Calculated properties

compound & space group & system & experimental value & functional & result \\
\hline
BSc$_{3}$Sn & Pm$\bar{3}$m, No. 221 & - & - & DFT-PBEsol & shear modulus (Hill average) 73.01 GPa; Young's modulus (Hill average) 171.9 GPa; elastic constant C11 208.3 GPa; elastic constant C12 29.01 GPa; elastic constant C44 63.63 GPa; Poisson's ratio (Hill average) 0.177 \\
zinc-blende AlAs & F-43m & at 4 GPa & AlAs (F-43m) at ambient pressure: shear modulus 44 GPa, Young's modulus 116 GPa; AlAs (zinc blende, F-43m) at ambient pressure: C11 119.3 GPa (300 K), C12 57.2 GPa (300 K), C44 57.2 GPa (300 K) & DFT-PBEsol & shear modulus (Hill average) 40.36 GPa; Young's modulus (Hill average) 105.1 GPa; elastic constant C11 122.9 GPa; elastic constant C12 71.28 GPa; elastic constant C44 54.48 GPa \\
CaFSbZn & P4/nmm, No. 129 & - & - & DFT-PBEsol & shear modulus (Hill average) 14.76 GPa; elastic constant C11 122.0 GPa; elastic constant C12 22.24 GPa; elastic constant C13 37.28 GPa; elastic constant C33 75.97 GPa \\
α-tungsten & - & - & shear modulus 160 GPa (298 K, annealed), Young's modulus 406 GPa (wire), C11 501 GPa (bcc), C12 198 GPa (bcc), C44 153 GPa (single crystal) & PET-OMAD-S (machine-learned potential) & shear modulus (Hill average) 118.9 GPa; Young's modulus (Hill average) 314.4 GPa; elastic constant C11 439.1 GPa; elastic constant C12 222.5 GPa; elastic constant C44 126.6 GPa; highest zone-centre vibration of the computed cell 173.7 cm⁻¹ \\
AlBP$_{2}$ & P3m1, No. 156 & -1% biaxial strain in the (11-20) plane & - & DFT-PBEsol & shear modulus (Hill average) 72.24 GPa; Young's modulus (Hill average) 179.3 GPa; energy relative to the unstrained cell 2.777 meV/atom; mean in-plane stress, positive in tension -2.833 GPa; Poisson's ratio (Hill average) 0.241 \\
AlGa$_{2}$N$_{2}$P & I$\bar{4}$m2, No. 119 & - & - & DFT-PBEsol & shear modulus (Hill average) 77.50 GPa; Young's modulus (Hill average) 196.9 GPa; elastic constant C11 277.9 GPa; elastic constant C12 56.28 GPa; elastic constant C13 112.3 GPa; elastic constant C33 176.8 GPa \\
BiSbTe3 & R3m & - & - & DFT (LDA) & shear modulus (Hill average) 25.80 GPa; Young's modulus (Hill average) 64.20 GPa; elastic constant C11 83.49 GPa; elastic constant C12 21.40 GPa; elastic constant C13 29.57 GPa; elastic constant C33 53.67 GPa \\
rocksalt lithium bromide & Fm$\bar{3}$m, No. 225 & - & shear modulus 14.7 GPa (rock salt, 300 K, Hill average of single-crystal elastic constants, ultrasonic pulse), Young's modulus 37.67 GPa (NaCl structure, polycrystal, 298 K, Voigt-Reuss-Hill average of single-crystal constants, from single-crystal elastic constants), C11 39.37 GPa (NaCl structure, single crystal, 298 K, adiabatic, ultrasonic), C12 18.8 GPa (single crystal, 298 K), C44 19.1 GPa (rock salt, single crystal) & DFT-PBEsol & shear modulus (Hill average) 19.13 GPa; Young's modulus (Hill average) 47.05 GPa; elastic constant C11 52.97 GPa; elastic constant C12 17.01 GPa; elastic constant C44 19.94 GPa; highest zone-centre vibration of the computed cell 205.9 cm⁻¹ \\
cubic dicalcium germanide & - & - & - & PET-OMAD-S (machine-learned potential) & shear modulus (Hill average) 18.17 GPa; Young's modulus (Hill average) 45.95 GPa; elastic constant C11 66.46 GPa; elastic constant C12 15.56 GPa; elastic constant C44 14.46 GPa; highest zone-centre vibration of the computed cell 213.1 cm⁻¹ \\
galena (lead sulphide) & Fm$\bar{3}$m, No. 225 & - & shear modulus 31.9 GPa (295 K, Voigt-Reuss-Hill average of measured elastic constants), Young's modulus 84 GPa (cubic, polycrystal, 293 K), C11 124 GPa, C12 28.9 GPa (galena, 298 K), C44 24.8 GPa (300 K), Poisson's ratio 0.28 (galena, isotropic mean value for mineral) & DFT-PBEsol & shear modulus (Hill average) 32.26 GPa; Young's modulus (Hill average) 81.99 GPa; elastic constant C11 145.0 GPa; elastic constant C12 16.87 GPa; elastic constant C44 19.60 GPa; Poisson's ratio (Hill average) 0.271 \\
InNaSe$_{2}$ & R$\bar{3}$m, No. 166 & +1.2% biaxial strain in the (0001) plane & - & DFT-PBEsol & shear modulus (Hill average) 24.03 GPa; Young's modulus (Hill average) 59.84 GPa; elastic constant C11 81.79 GPa; elastic constant C12 27.63 GPa; elastic constant C13 20.96 GPa \\
vacancy-ordered double perovskite caesium hafnium iodide & - & - & - & DFT-PBEsol & shear modulus (Hill average) 6.02 GPa; Young's modulus (Hill average) 15.25 GPa; elastic constant C11 16.34 GPa; elastic constant C12 8.16 GPa; elastic constant C44 7.81 GPa \\
OS$_{3}$Sr$_{4}$ & Pm$\bar{3}$m, No. 221 & - & - & DFT-PBEsol & shear modulus (Hill average) 37.97 GPa; Young's modulus (Hill average) 93.39 GPa; highest zone-centre vibration of the computed cell 245.7 cm⁻¹; Poisson's ratio (Hill average) 0.230; longitudinal speed of sound in a polycrystal 5.262 km/s; transverse speed of sound in a polycrystal 3.116 km/s \\
β-brass (CuZn) & - & - & shear modulus 36.9 GPa (298 K, Hill average of single-crystal elastic constants, ultrasonic), C11 129.1 GPa (experiment), C12 109.6 GPa (0 K, ultrasonic pulse-echo down to 4.2 K), C44 82.2 GPa (beta-brass, single crystal, 298 K, ultrasonic pulsing), Poisson's ratio 0.356 (298 K, adiabatic, Hill average of single-crystal elastic constants, ultrasonic); CuZn (bcc): Young's modulus 98.067 GPa (polycrystal) & MACE-MPA-0 (machine-learned potential) & shear modulus (Hill average) 33.88 GPa; Young's modulus (Hill average) 92.33 GPa; elastic constant C11 120.7 GPa; elastic constant C12 107.4 GPa; elastic constant C44 83.71 GPa; Poisson's ratio (Hill average) 0.362 \\
Al$_{2}$Hf & P6/mmm, No. 191 & - & - & PET-MAD-S 1.6 (machine-learned potential) & shear modulus (Hill average) 70.64 GPa; Young's modulus (Hill average) 176.7 GPa; elastic constant C11 199.5 GPa; elastic constant C12 91.14 GPa; elastic constant C13 66.69 GPa; elastic constant C33 216.2 GPa \\
rocksalt sodium bromide & Fm$\bar{3}$m, No. 225 & - & shear modulus 11.6 GPa, Young's modulus 28 GPa (cubic, 293 K, polycrystalline average calculated from single-crystal elastic data), C11 39.65 GPa (300 K), C12 10.01 GPa (300 K), C44 10.7 GPa (4.2 K) & DFT-PBEsol & shear modulus (Hill average) 12.20 GPa; Young's modulus (Hill average) 30.81 GPa; elastic constant C11 45.96 GPa; elastic constant C12 9.55 GPa; elastic constant C44 9.28 GPa \\
calcite (calcium carbonate) & - & - & shear modulus 31.7 GPa (calcite), Young's modulus 88.3 GPa (polycrystal, pressed powder compact, 8 um particles, extrapolated to zero porosity, beam bending), C11 144.5 GPa (calcite, single crystal, 298 K), C12 53.9 GPa (calcite), C13 51.1 GPa (calcite) & DFT-PBEsol & shear modulus (Hill average) 32.59 GPa; Young's modulus (Hill average) 86.24 GPa; elastic constant C11 156.8 GPa; elastic constant C12 64.80 GPa; elastic constant C13 59.79 GPa \\
delafossite CuInO$_{2}$ & - & - & - & DFT-PBEsol & shear modulus (Hill average) 36.84 GPa; Young's modulus (Hill average) 101.3 GPa; elastic constant C11 177.7 GPa; elastic constant C12 77.60 GPa; elastic constant C13 108.8 GPa; elastic constant C33 336.9 GPa \\
PbFBr & P4/nmm & - & - & PET-OMAD-S (machine-learned potential) & shear modulus (Hill average) 16.56 GPa; Young's modulus (Hill average) 44.01 GPa; elastic constant C11 73.40 GPa; elastic constant C12 40.08 GPa; elastic constant C13 35.56 GPa; elastic constant C33 41.16 GPa \\
Heusler ZrAu2In & Fm-3m & - & - & PET-OMAD-S (machine-learned potential) & shear modulus (Hill average) 24.99 GPa; Young's modulus (Hill average) 70.40 GPa; elastic constant C11 138.8 GPa; elastic constant C12 123.6 GPa; elastic constant C44 52.26 GPa; Poisson's ratio (Hill average) 0.409 \\
Mg$_{8}$SiSn$_{3}$ & Pm$\bar{3}$m, No. 221 & - & - & DFT-PBEsol & shear modulus (Hill average) 29.24 GPa; Young's modulus (Hill average) 72.48 GPa; highest zone-centre vibration of the computed cell 294.5 cm⁻¹; energy of mixing from Mg2Si and Mg2Sn in the Fm-3m structure 12.89 meV/atom; Poisson's ratio (Hill average) 0.239; longitudinal speed of sound in a polycrystal 5.095 km/s \\
Al$_{2}$N$_{3}$Sc & P$\bar{3}$m1, No. 164 & - & - & DFT-PBEsol & shear modulus (Hill average) 176.6 GPa; Young's modulus (Hill average) 425.6 GPa; elastic constant C11 504.9 GPa; elastic constant C12 126.6 GPa; elastic constant C13 84.95 GPa \\
AgIrMoRu & P3m1, No. 156 & - & - & PET-MAD-S 1.6 (machine-learned potential) & shear modulus (Hill average) 76.79 GPa; Young's modulus (Hill average) 205.1 GPa; elastic constant C11 397.4 GPa; elastic constant C12 204.0 GPa; elastic constant C13 90.53 GPa; elastic constant C33 338.5 GPa \\
Ga$_{3}$InSb$_{4}$ & P$\bar{4}$3m, No. 215 & - & - & DFT-PBEsol & shear modulus (Hill average) 26.77 GPa; Young's modulus (Hill average) 67.92 GPa; highest zone-centre vibration of the computed cell 208.9 cm⁻¹; energy of mixing from GaSb and InSb in the F-43m structure 13.06 meV/atom; Poisson's ratio (Hill average) 0.268; Vickers hardness (empirical estimate) 4.043 GPa \\